DFT results

- monoclinic RbNaSO4 in P21/m: DFT-r2SCAN computed band gap 5.94 eV
- orthorhombic Ta6WIr5 in Cmmm: DFT-HSE06 computed band gap 0.00 eV
- cubic LiYAuGa in F-43m: DFT-HSE06 computed band gap 0.42 eV
- orthorhombic C6H4N4S in Pbcn: DFT-HSE06 computed band gap 3.04 eV
- trigonal Rb3Sb2Br9 in P-3m1, on the r2SCAN+rVV10 structure: LC-ωPBE computed band gap 6.35 eV [expt.: optical gap = 2.48 eV (at an unstated temperature)]
- monoclinic Li5GeP3 in P21/c: DFT-r2SCAN computed band gap 1.16 eV
- rhombohedral Mg3Pd2 in R-3: DFT-r2SCAN computed band gap 0.00 eV
- trigonal HgGeSe in P3m1: DFT-HSE06 computed band gap 0.00 eV
- tetragonal Ti5Mo4Ni in P4/mmm: DFT-HSE06 computed band gap 0.00 eV
- trigonal MgHg2Cd3S3Te3 in P31m: DFT-r2SCAN computed band gap 0.40 eV
- cubic Rb3Bi: r²SCAN+rVV10 computed band gap 0.60 eV
- Sr2PdAs3 in Fmmm: DFT-HSE06 computed band gap 0.00 eV